| Formula | Symmetry | Functional | Bulk modulus [GPa] | experimental value |
|---|---|---|---|---|
| ramsdellite TiO2 | Pnma | DFT-r2SCAN | 89 | bulk modulus = 309 GPa (quasi-hydrostatic compression in a laser-heated diamond anvil cell) |
| BaFeP | P4/nmm | r²SCAN+rVV10 | 32 | - |
| K4MgCl6 | R-3c | DFT-r2SCAN | 20 | - |
| anti-Ruddlesden-Popper Ca₄P₂O | - | r²SCAN+rVV10 | 68 | - |
| Zn₅Pd₆Fe | C2/m, #12 | PET-OMat-S (machine-learned potential) | 142 | - |
| Ag₂SrO₃ | Pmmn, #59 | DFT-r2SCAN | 57 | - |
| PtPd₂Ca₄ | R3̄m, #166 | DFT-r2SCAN | 48 | - |
| Nb3TiN3 | Immm | SevenNet-l3i5 (machine-learned potential) | 255 | - |
| ZnSiN₂ | P4̄m2, #115 | DFT-r2SCAN | 223 | - |
| Sc3PBi2 | P-3m1 | SevenNet-0 (machine-learned potential) | 71 | - |
| Al₃Ir₂Ca | Cmcm, #63 | DFT-r2SCAN | 108 | - |
| Zn₂AuNi₃ | P4/mmm, #123 | DFT-PBEsol | 181 | - |
| TiZrRa₂O₆ | Fm3̄m, #225 | PET-MAD-S 1.6 (machine-learned potential) | 144 | - |
| Ni₃PdPt₃Fe₇ | P4mm, #99 | DFT-PBEsol | 217 | - |
| In₂Hf₂C | R3̄m, #166 | DFT-PBEsol | 113 | - |
| LaNiAl | C2/m | DFT-r2SCAN | 68 | - |